How well do first-principles methods describe CrB (Cmcm)?

### Density
| source | value | notes |
|---|---|---|
| r2SCAN | 6.31 g/cm³ | calculated |
| PBE | 6.25 g/cm³ | calculated |
| PBEsol | 6.41 g/cm³ | calculated |
| experiment | 6.1 g/cm³ | δ, orthorhombic |
| experiment | 6.11 g/cm³ | orthorhombic, X-ray density |
| experiment | 6.05 g/cm³ | orthorhombic (ξ), pycnometry |
| experiment | 6.17 g/cm³ | orthorhombic |

### Formation energy
| source | value | notes |
|---|---|---|
| PBE0 | -0.091 eV/atom | calculated |
| HSE06 | -0.096 eV/atom | calculated |
| r²SCAN+D4 | -0.464 eV/atom | calculated |
| vdW-DF-cx | -0.549 eV/atom | calculated |
| PBEsol | -0.577 eV/atom | calculated |
| MACE-MPA-0 (a learned potential that was trained on PBE), at its own relaxed structure and not DFT's | -0.553 eV/atom | calculated |
| SCAN | -0.377 eV/atom | calculated |
| LDA | -0.577 eV/atom | calculated |
| rVV10 | -0.467 eV/atom | calculated |
| SCAN+rVV10 | -0.369 eV/atom | calculated |
| PBE | -0.526 eV/atom | calculated |
| r2SCAN | -0.417 eV/atom | calculated |
| HSE06+D3 | -0.198 eV/atom | calculated |
| rev-vdW-DF2 | -0.52 eV/atom | calculated |
| experiment | -75.4 kJ/mol, or -0.391 eV/atom | formation enthalpy, orthorhombic |
| experiment | -75.31 kJ/mol, or -0.3903 eV/atom | formation enthalpy, 298 K |
| experiment | -78.9 kJ/mol, or -0.409 eV/atom | formation enthalpy, orthorhombic, 298 K |

### Thermal expansion at 300 K
| source | value | notes |
|---|---|---|
| PBEsol | 5.493 10⁻⁶/K | calculated |
| r2SCAN | 5.44 10⁻⁶/K | calculated |
| PET-OMAD-S (machine-learned potential) | 6.159 10⁻⁶/K | calculated |
| experiment | 12.3 10⁻⁶/K | 300 to 1300 K |
| experiment | 12.15 10⁻⁶/K | 298 K |

### Band gap
| source | value | notes |
|---|---|---|
| AM05 | 0.00 eV | calculated |
| PBE | 0.00 eV | calculated |
| PBEsol+DMFT | 0.00 eV | calculated |
| r²SCAN+SOC | 0.00 eV | calculated |
| LDA (VWN) | 0.00 eV | calculated |
| PBEsol+SOC | 0.00 eV | calculated |
| HSE12s | 0.00 eV | calculated |
| PBEsol | 0.00 eV | calculated |
| HISS | 0.00 eV | calculated |
| OFR2 | 0.00 eV | calculated |
| optB88-vdW | 0.00 eV | calculated |
| WC | 0.00 eV | calculated |
| r2SCAN | 0.00 eV | calculated |
| revPBE | 0.00 eV | calculated |
| experiment | 0 eV | orthorhombic, Bf type, metallic, no gap |

### Heat capacity at 300 K
| source | value | notes |
|---|---|---|
| r2SCAN | 34.28 J/(K mol CrB) | calculated |
| PBEsol | 34.5 J/(K mol CrB) | calculated |
| PET-OMAD-S (machine-learned potential) | 34.04 J/(K mol CrB) | calculated |
| experiment | 35.8 J/(mol K) | heat capacity, 298.15 K |
| experiment | 35.9 J/(mol K) | heat capacity, polycrystal, 298.16 K, drop calorimetry |
| experiment | 8.561 cal/(mol K) | heat capacity, 298 K |
| experiment | 35.84 J/(mol K) | heat capacity, 298.16 K |

### Entropy at 300 K
| source | value | notes |
|---|---|---|
| r2SCAN | 25.94 J/(K mol CrB) | calculated |
| PET-OMAD-S (machine-learned potential) | 26.44 J/(K mol CrB) | calculated |
| PBEsol | 26.36 J/(K mol CrB) | calculated |
| experiment | 29 J/(mol K) | standard entropy, orthorhombic, 298 K |
| experiment | 24.1 J/(mol K) | standard entropy, 298 K |